First-principles data

KAlS2 (space group I-42d) by r2SCAN+rVV10 → V/N 24.5 Å3/atom
strontium scandium oxide (Sr3Sc4O9) (space group R3) by rigid-ion Morse (force field) (remark: doubtful) → lowest optical-branch frequency at the BZ center (negative for an imaginary mode) 16.44 cm^-1
barium bismuth fluoride (Ba2BiF8) (space group Imm2) by DFT (r2SCAN) → magnitude of the Bi quadrupole coupling constant 155 MHz, highest Bi NQR frequency 24.9 MHz
Pb3Se3Sn2Te2 (space group R-3m) by hybrid DFT (HSE06) → computed direct band gap 0.464 eV
CrPt5P (space group P4/mmm), spins alternating (110) planes by PBEsol+SOC → density of states within about 0.4 eV of the Fermi energy 0.746 states/eV per atom, maximum local spin moment 2.938 μB, largest absolute orbital contribution to an atom's magnetic moment 0.173 μB, total energy with respect to the ferromagnetically initialized calculation 80.31 meV per Cr atom
zirconium boride (ZrB12) (space group Fm-3m), (001) surface, 3.7 Å film by r2SCAN+SOC → density of states within about 0.2 eV of the Fermi energy 0.463 states/eV per atom
C51H33Cl3O4S4 (space group P1), at 2 GPa by HSE06+D3 → a 8.575 angstrom, unit-cell parameter b 9.064 angstrom, cell length c 12.91 angstrom, mass per unit volume 1.688 g/cm3, average nearest-neighbor distance ⟨dNN⟩ 1.198 angstrom, minimum distance from C to its nearest neighbors 1.078 angstrom; vs expt.: C51H33Cl3O4S4 (P1): a = 8.976, b = 9.301, c = 13.594 Å (single crystal, 150 K, single-crystal X-ray diffraction, on the paper's own axes)
Cl6Cu2GePb (space group R-3) by DFT (PBEsol) → bulk modulus 37 GPa
intermetallic La2GaAl2Sn (space group P-6m2), P-6m2 order with 62% unlike pairs by PET-MAD-S 1.6 (machine-learned potential) → V/N 25.6 Å3/atom
InV2O6 (space group P-1) by r2SCAN+U → B/G 2.09, longitudinal sound velocity 6.80 km/s, S-wave velocity VS 3.67 km/s, average acoustic velocity 4.10 km/s, T_Debye 542 K, amorphous limit of the lattice thermal conductivity 1.5 W m⁻¹ K⁻¹
Ba2O6SeYb (space group Fm-3m) by DFT (r2SCAN) → electric field gradient Vzz at Ba -1.56 ×10²¹ V/m², electric field gradient asymmetry η at the barium nucleus 0.08, magnitude of the Ba quadrupole coupling constant 8.89 MHz, highest Ba NQR frequency 4.45 MHz, electric field gradient Vzz at Se -0.47 ×10²¹ V/m², electric field gradient asymmetry η at the selenium nucleus 0.09
manganese ruthenium germanide (Mn2RuGe) (space group F-43m) by DFT (r2SCAN) → ħω_p (intraband, unscreened) 2.67 eV, first (lowest) plasmon energy 18.99 eV, solar absorptance at zero transmittance 46 %, visible light transmittance of a 10 nm film 20 %, ⟨ε2^inter⟩ (800–2500 nm) 35
Co28Ni (space group I-43m) by DFT (r2SCAN) → logarithmic derivative of the magnetic moment with respect to volume 0.41, bulk modulus 222 GPa
C12H16AuS8 (space group P1) by r2SCAN+rVV10 → minimum C–H interatomic distance 1.09 angstrom, dNN(C–C) 1.37 angstrom, minimum C–S interatomic distance 1.74 angstrom, minimum Au–S interatomic distance 2.31 angstrom
AtBaH2 (space group Cm), neutral astatine-site vacancy (7-fold site), 32-atom cell by DFT (PBEsol) → computed largest gap near EF 2.098 eV, computed HOMO-LUMO gap 0.520 eV
B3 BeTe by HSE06+D3 → computed Eg 2.53 eV; vs expt.: band gap = 2.8 eV (zinc blende, 300 K, indirect, optical reflection)
hafnium zirconium carbide (HfZr5C5) (space group C2/m) by DFT (r2SCAN) → elastic stiffness C46 0.8 GPa
Fd-3m ZrMo2(110) on C2/m NbSb2(20-1) by r2SCAN+rVV10 → interfacial work of separation 3.20 J/m², closest atomic contact across the interface 2.72 angstrom, ΔΦ (ZrMo2 relative to NbSb2) -0.812 eV
Cm6NiAs2 (space group P-62m) by DFT (r2SCAN) → mass per unit volume 12.16 g/cm3, E_compound − E_competing phases 62 meV atom⁻¹, cohesive energy per atom 4.41 eV per atom, density of states at the Fermi energy 0.63 per eV per atom
hafnium arsenide (Hf2As3) (space group P4/nmm) by r2SCAN+rVV10 → plasma frequency along the a axis 5.93 eV, unscreened plasma frequency along b 5.93 eV, Drude plasma frequency for E ∥ c 0.86 eV, maximum plasma frequency over all directions 5.93 eV
LaCoIn2Bi (space group P4/mmm) by PET-OMat-S (machine-learned potential) → second-order elastic constant C44 17.10 GPa, ν (Hill average) 0.321, polycrystalline longitudinal elastic wave velocity vl 3.298 km/s, speed of sound (shear waves, polycrystal) 1.692 km/s, Debye temperature from elastic wave velocities 189.9 K
WMoO4 (space group P-1) by DFT (r2SCAN) → V/N 11.1 Å3/atom
intermetallic Co2LiSn (space group Fm-3m) by HSE12s → Fermi-surface average of vF 7.554 10⁵ m/s, ν (Hill average) 0.239, polycrystalline longitudinal elastic wave velocity vl 5.639 km/s, speed of sound (shear waves, polycrystal) 3.301 km/s, Debye temperature from elastic wave velocities 470.3 K
lanthanum lead oxide (La6Pb3O2) (space group I4/mmm), on the lattice of La6Sn3O2 by r2SCAN+rVV10 → density of states within about 0.4 eV of the Fermi energy 0.490 states/eV per atom